r2SCAN+U predicts that the (10-11) surface of rhombohedral La2NiMnO6 (R-3) (ending in half a plane of Ni over O) has a surface energy per unit area of 1.6 J/m2.
r²SCAN gives Ti4Ru3Cu3 (P4/mmm, No. 123) a cell volume per atom of 14 Å3/atom.
r2SCAN+rVV10 gives Al2Te5 (C2/m, No. 12) an energy above the ground-state hull of 0.0 meV per atom, a cohesion energy of 3.24 eV/atom, a D_calc of 5.05 g cm⁻³ and a ΔEf with SOC of -0.375 eV/atom.
r²SCAN predicts that the (101) surface of Sc2Mg2CuAgAu2 (P-4m2) (ending in half a plane of CuAg over 2 Sc) has an E_vac − EF of 3.4 eV.
r²SCAN predicts that Ag3Cl2F2 (P-1, No. 2) (remark: the magnetic order is undecided) has a maximum on-site magnetic moment of 0.20 Bohr magnetons, a magnetization of 0.06 T, a magnitude of the spin polarization at the Fermi level of 19 % and an energy change from FM to the most stable non-FM ordering of 3 meV per magnetic atom.
PBEsol+DMFT gives CrGa (Cmcm, No. 63) a maximum dynamically screened moment of a d shell in the paramagnetic state of 1.384 Bohr magnetons, a largest equal-time local magnetic moment of any d shell of 2.466 Bohr magnetons and a quasiparticle mass renormalisation of 2.703.
r2SCAN+rVV10 predicts that a film of hexagonal LaGa2 (10-11) on orthorhombic ScAlN2 (110) [wurtzite (10-10)] has a minimum interfacial distance of 2.05 Å and an interfacial dipole shift of 1.02 eV.
r²SCAN gives La2Pd3PtP4 (P-4m2, No. 115) an imaginary part of the interband dielectric function at 3 eV of 12 and an imaginary part of the interband dielectric function at 5 eV of 7.7.
r²SCAN predicts that the (001) facet of YPd15Sn4 (P4/mmm, No. 123) has a surface energy per unit area of 1.5 J/m2.
r2SCAN with HSE06 band edges predicts that an O-site vacancy in potassium tellurate(IV) (P-3, No. 147) (defect formation energy minimized over growth conditions) has a formation energy with the Fermi level at midgap of 1.15 eV.
B3LYP predicts that PbCd3S4 (Pm) has a calculated minimum direct band gap of 2.879 eV and a median optical excitation energy of 6.352 eV.
r²SCAN predicts that Zr3RhIrIn3 (P-6, No. 174) has a cell volume per atom of 20 Å3/atom.
GGA-PBEsol gives LaPdPtGe2 (I-4m2, No. 119) a calculated energy band gap of 0.0 eV.
r²SCAN predicts that MgCd (Pm-3m, No. 221) has a cell volume per atom of 21 Å3/atom. In the lab, MgCd (Pmma) shows a volume of 21.31 Å³/atom (diffraction).
r2SCAN with HSE06 band edges gives H-terminated diamond (001) contacted by Ti3SiC2 (remark: this method failed its lab check) an Ec − EF at the interface of 4.84 eV.
r2SCAN+rVV10 predicts that Ag2ZrTe3 (C2/m) has a main component Vzz of the EFG tensor at Zr of -5.16 ×10²¹ V/m², an asymmetry parameter η of the Zr EFG tensor of 0.23, an unsigned quadrupole coupling constant (QCC) of Zr of 21.9 MHz and a highest zero-field quadrupole resonance frequency of the Zr nuclei of 6.51 MHz.
r2SCAN+rVV10 gives Zr3BrCl7 (P3m1, No. 156) an energy above the ground-state hull of 0.0 meV per atom, a cohesion energy of 4.64 eV/atom and a D_calc of 3.60 g cm⁻³.
r2SCAN with HSE06 band edges predicts that the H interstitial in Al4SnO7 (Pmn21, No. 31) (defect formation energy minimized over growth conditions) has a formation energy (charge +1, Fermi level at VBM) of -1.38 eV and a formation energy (charge -1, Fermi level at VBM) of 5.16 eV.
r2SCAN+U+rVV10 shifted to the HSE06 gap gives (H3O)Fe(H5O2)F5·2H2O (Pc, No. 7) a direct-transition absorption onset at α = 1 × 10⁴ cm⁻¹ of 5.71 eV, a calculated energy difference ΔE (absorption onset minus band gap) of 0.51 eV, a direct-transition absorption onset at α = 10 × 10⁴ cm⁻¹ of 6.41 eV, an α at 589 nm (direct transitions only) of 0.00 per μm and an ideal solar conversion efficiency of a 0.5 micron thick PV cell without phonon-assisted absorption of 0.0 %.
r²SCAN gives Y2Zn3Al (Cm) a reflectance at a wavelength of 450 nm of 44 %, a reflectance at a wavelength of 550 nm of 49 %, a reflectance at a wavelength of 633 nm of 54 % and a reflectance at a wavelength of 650 nm of 55 %.
r2SCAN+rVV10 gives Rb2CuCl4 (Cmce) (at 300 K) a lattice thermal conductivity of 0.75 W m-1 K-1, a phonon thermal conductivity of the isotopically pure crystal of 0.75 W m-1 K-1, a κ_lat (grain size 100 nm) of 0.63 W m-1 K-1, a lattice heat diffusivity of 0.52 mm²/s, a heat capacity at constant volume (Cv) of 1.45 MJ/(m³ K) and a heat-capacity-weighted phonon–phonon linewidth in per cent of frequency of 7.5.
r²SCAN gives Zr2Zn16Al (R3m) an ε1 at 633 nm of 6.6 and an imaginary permittivity ε″ at 633 nm of 29.